{"compound": "zinc-blende GaP", "space_group": "F-43m", "method": "PBE+D3", "remark": "doubtful", "electron effective mass [m0]": 0.32, "experimental value": "electron mass 0.25 m_e (n-type, cyclotron mass, B along [100], pulsed-field cyclotron resonance)"}
{"compound": "Zr₅Si₃C", "space_group": "P6₃/mcm", "method": "a learned potential, quasi-harmonic to first order, on a structure that the potential relaxed and DFT didn't", "orientationally averaged coefficient of linear thermal expansion α at 300 K from a machine-learned interatomic potential [ppm/K]": 7.8, "average Grüneisen parameter at 300 K from a machine-learning potential": 1.65, "αV KT (300 K, ML potential) [MPa/K]": 3.51, "a-axis CTE at 300 K (MLIP) [ppm/K]": 2.4, "linear thermal expansion coefficient along the b axis at 300 K from a machine-learned potential [ppm/K]": 2.4, "thermal expansion coefficient along the c axis at 300 K from a machine-learned potential [ppm/K]": 18.8}
{"compound": "MgGeN₂", "space_group": "R3m", "method": "PBE0@PBE", "calculated largest spacing between adjacent energy levels near the Fermi level [eV]": 2.204, "calculated energy separation between the highest filled and lowest empty states [eV]": 2.204, "experimental value": "MgGeN2 (Pna21): band gap 4.28 eV (film, optical transmittance)"}
{"compound": "WGeSi", "space_group": "I4mm", "method": "PBEsol", "softest optical mode frequency at q = 0 (negative if unstable) [cm-1]": 186.0, "300 K lattice-scattering resistivity in the basal plane [uOhm cm]": 19.15, "phonon-limited resistivity along the c axis at 300 K [uOhm cm]": 11.15, "total EPC strength λ": 0.110, "electron MFP at 300 K [nm]": 28.33}